Simulation summary

Al$_2$GaScO$_6$ (C2/c)
functional: r2SCAN meta-GGA
bulk modulus divided by modulus of rigidity: 2.13
longitudinal speed of sound: 8.46 km/s
transverse acoustic velocity: 4.55 km/s
average sound velocity: 5.08 km/s
T$_{Debye}$: 688 K
minimum phonon thermal conductivity: 2.0 W m⁻¹ K⁻¹

rhombohedral LaAlO3 (R-3c)
functional: HSE06+D3
lattice parameter a: 5.308 Å
c: 12.954 Å
experiment: a = 5.386, c = 13.191 Å (diffraction)

W$_3$MoSe$_7$Te (P3m1)
functional: PBEsol+DMFT
largest screened d-shell local moment in the paramagnetic phase: 0.065 Bohr magnetons
maximum equal-time d-shell moment: 1.765 Bohr magnetons

tetragonal adamantane (C$_{10}$H$_{16}$)
functional: r2SCAN+rVV10
electron DOS mass m$_{de}$: 0.55 m0
300 K effective density of conduction-band states N$_C$: 1e+19 per cm³
energy separation between the two lowest conduction bands: 1.36 eV
m$_h$: 3.2 m0
hole DOS mass m$_{dh}$: 4.6 m0
effective valence band density of states (300 K): 2.5e+20 per cm³

Mg$_4$STe$_3$ (Cm), ε$_{biax}$ = +2% in the (001) plane
functional: DFT (PBEsol)
lowest optical phonon frequency at Γ (imaginary shown as negative): 40.33 cm^-1
ε$_∞$ (isotropic average): 5.417
direction-averaged n(0): 2.328

Sc2TiAl3 (Imma)
functional: r2SCAN meta-GGA
plasma frequency ω$_p$: 1.88 eV
√⟨v_F²⟩: 2.25 ×10⁵ m/s
resistivity–mean free path product (ρλ): 36.4 ×10⁻¹⁶ Ω m²
lowest Drude plasma frequency: 1.53 eV
maximum plasma energy ħω_p: 2.40 eV
ρ$_{0λ}$ along the best axis: 24.8 ×10⁻¹⁶ Ω m²

WGaInO$_6$ (P-31c), -1.5% [0001] uniaxial strain
functional: HSE06 hybrid DFT
volume per atom: 11.3 Å^3/atom

H$_2$V$_2$O$_5$ (C2/m), ε$_{biax}$ = +1.2% in the (001) plane
functional: PET-OMat-S (machine-learned potential)
volume per atom: 10.3 Å^3/atom

PbAg$_2$K$_3$Cl$_9$ (P-3m1)
functional: r2SCAN+rVV10
per-atom electron population of the occupied K(3p) states: 6.0
centre of gravity of the occupied K 3p states with respect to the Fermi energy: -13.17 eV
per-atom electron population of the occupied Ag(4d) states: 9.6
centre of gravity of the occupied Ag 4d states with respect to the Fermi energy: -3.25 eV
per-atom electron population of the occupied Pb(6s) states: 1.7
centre of gravity of the occupied Pb 6s states with respect to the Fermi energy: -7.13 eV

ZrOTe (P4/nmm)
functional: r2SCAN+rVV10 and r2SCAN
average LO phonon energy: 37 meV

Sn$_3$Mg$_4$GeP$_8$ (P1)
functional: r2SCAN meta-GGA
remark: doubtful: two programs disagree under PBEsol
formation energy per atom: -0.41 eV per atom

SbSeO (C2), sheet, 4 layers
functional: r2SCAN+D3(BJ)
cleavage energy: 0.40 J m⁻²

C$_6$H$_{14}$N$_2$Te$_{10}$ (P-1)
functional: HSE06+D3(BJ)
formation energy per atom: 0.28 eV per atom

CaPdAuGe2 (I-4m2)
functional: r2SCAN meta-GGA
abs. cross section per particle volume (small sphere in water, 400–700 nm): 22 μm²/μm³
abs. cross section per particle volume (small sphere in water, 700–1350 nm): 8.0 μm²/μm³

WHfK$_2$O$_6$ (Fm-3m)
functional: r2SCAN meta-GGA
electron DOS mass m$_{de}$: 3.6 m0
300 K effective density of conduction-band states N$_C$: 1.7e+20 per cm³
energy separation between the two lowest conduction bands: 0.00 eV
m$_h$: 2.2 m0
hole DOS mass m$_{dh}$: 8.0 m0
effective valence band density of states (300 K): 5.7e+20 per cm³

C$_2$O$_2$Cl$_4$ (P2$_1$/c)
functional: r2SCAN+rVV10
per-atom electron population of the occupied C(2p) states: 1.7
normalized first moment of the occupied C 2p projected density of states about the VBM: -5.79 eV
per-atom electron population of the occupied O(2p) states: 4.5
normalized first moment of the occupied O 2p projected density of states about the VBM: -3.82 eV
per-atom electron population of the occupied Cl(3p) states: 5.0
normalized first moment of the occupied Cl 3p projected density of states about the VBM: -1.74 eV

PdLi$_2$O$_2$ (Immm), temp. 300 K
functional: r2SCAN meta-GGA
lattice thermal conductivity along the a axis within a single 100 nm grain: 24 W m⁻¹ K⁻¹
b-axis κ$_{ph}$ within one 100 nm crystallite: 7.6 W m⁻¹ K⁻¹
c-axis lattice thermal conductivity of a single 100 nm grain: 7.8 W m⁻¹ K⁻¹

ScBiO$_4$ (Cmmm), temp. 300 K
functional: r2SCAN meta-GGA
frequency at which the normalised accumulated lattice thermal conductivity reaches 50%: 81 cm^-1
frequency at which the normalised accumulated lattice thermal conductivity reaches 90%: 231 cm^-1

crystalline HfZr on amorphous Al2O3 with 4.5 O/nm² between them
functional: r2SCAN with HSE06 band edges
remark: a learned potential made the glass; doubtful
p-type barrier height: 4.819 eV

Al$_4$Pt$_3$IrSr$_2$ (P-4m2)
functional: DFT (PBEsol)
mean density of states in a window of roughly ±0.2 eV centred on E$_F$: 0.428 states/eV per atom
G$_H$: 41.00 GPa
Young's modulus E in the Hill approximation: 109.6 GPa
stiffness matrix element C11: 159.8 GPa
stiffness matrix element C12: 82.76 GPa
stiffness matrix element C13: 91.48 GPa

HP1-SiS2 (P21/c)
functional: rVV10
lowest optical phonon frequency at Γ (imaginary shown as negative): 80.11 cm^-1

α-cristobalite GaPO$_4$
functional: r2SCAN meta-GGA
G-modulus: 25 GPa
elastic modulus: 53 GPa

In$_2$Mg$_3$Ca (C2/m)
functional: r2SCAN meta-GGA
imaginary part of the interband dielectric function at 0.5 eV: 64
imaginary part of the interband dielectric function at 0.75 eV: 52
imaginary part of the interband dielectric function at 1 eV: 49
imaginary part of the interband dielectric function at 1.25 eV: 43
imaginary part of the interband dielectric function at 1.5 eV: 39
imaginary part of the interband dielectric function at 2 eV: 26

ScZnAgF$_6$ (P-31c)
functional: r2SCAN meta-GGA
linear pressure coefficient of E$_g$: -57.7 meV/GPa
calculated volume deformation potential of the band gap a$_V$: 2.46 eV
calculated volume deformation potential of the minimum direct band gap: 2.29 eV
B: 42.6 GPa